Simulation summary

When monoclinic C4N4O4Ge in P21/c is calculated with HSE06+D3(BJ), the calculated bandgap is 6.71 eV.
When monoclinic Al10Ga5Sb8As7 in C2 is calculated with hybrid DFT (HSE06), the calculated bandgap is 1.72 eV.
We ran HSE06+D3 on orthorhombic BiSbSe3 in Pnma and found that its calculated bandgap is 1.18 eV.
When rhombohedral SrBa2SeO6 in R-3 (at the lattice parameters of Ba2SrTeO6) is calculated with hybrid DFT (HSE06), the calculated bandgap is 3.90 eV.
When CaMg2I6 in C2/m is calculated with r2SCAN+rVV10, the calculated bandgap is 4.01 eV.
When KSrSmBr6 in P-31c is calculated with hybrid DFT (HSE06) (remark: 4f levels left out), the calculated bandgap is 5.50 eV.
When monoclinic SnMg2Cs2Te4 in C2/m is calculated with r2SCAN+rVV10, the calculated bandgap is 1.44 eV.
When orthorhombic FeLi3Cs2O4 in Ibam is calculated with r2SCAN+U, the calculated bandgap is 2.79 eV.
When TlGeIBr2 in Cm is calculated with hybrid DFT (HSE06), the calculated bandgap is 1.08 eV.
We ran HISS+SOC on YFeIrSi2 in I-4m2 and found that its calculated bandgap is 0.00 eV.
When tetragonal Ti3O4 in I4/mmm is calculated with PBEsol+DMFT, the calculated bandgap is 0.00 eV.
When orthorhombic Zn3PdSr2 in Fmmm is calculated with DFT (r2SCAN), the calculated bandgap is 0.00 eV.
We ran HSEsol on rhombohedral Ga7P5Sb2 in R3m and found that its calculated bandgap is 0.45 eV.
When tetragonal Zn4CuIr3 in I4/mmm is calculated with hybrid DFT (HSE06), the calculated bandgap is 0.00 eV.
We ran hybrid DFT (HSE06) on cubic InPtTiLi in F-43m and found that its calculated bandgap is 1.36 eV.
When trigonal HfAgNaF6 in P-31c is calculated with hybrid DFT (HSE06), the calculated bandgap is 5.21 eV.
We ran DFT (r2SCAN) on rhombohedral Pd3Co2(10-11) surface in R-3m (t_film = 6.9 Å) and found that its calculated bandgap is 0.00 eV.
When monoclinic PtVS2Se2 in Pm is calculated with vdW-DF-cx, the calculated bandgap is 0.00 eV.
Experimentally, CaC6 (R-3m) has a band gap of 0 eV (a metal, no gap). When rhombohedral CaC6 in R-3m is calculated with r2SCAN+rVV10, the calculated bandgap is 0.00 eV.
When orthorhombic Ni2Se2BrCl in Pmm2 is calculated with r2SCAN+rVV10, the calculated bandgap is 0.00 eV.
We ran hybrid DFT (HSE06) on orthorhombic SnBaS3 in Pnma and found that its calculated bandgap is 1.68 eV.
When rhombohedral RuSn2HfBa4O12 in R-3m is calculated with hybrid DFT (HSE06), the calculated bandgap is 2.31 eV.
Experiment gives W (Im-3m) a band gap of 0 eV (a metal, no gap). We ran DFT (r2SCAN) on hexagonal W in P6/mmm and found that its calculated bandgap is 0.00 eV.
We ran M06-2X on Ag3BiO4 in I-42m and found that its calculated bandgap is 2.81 eV.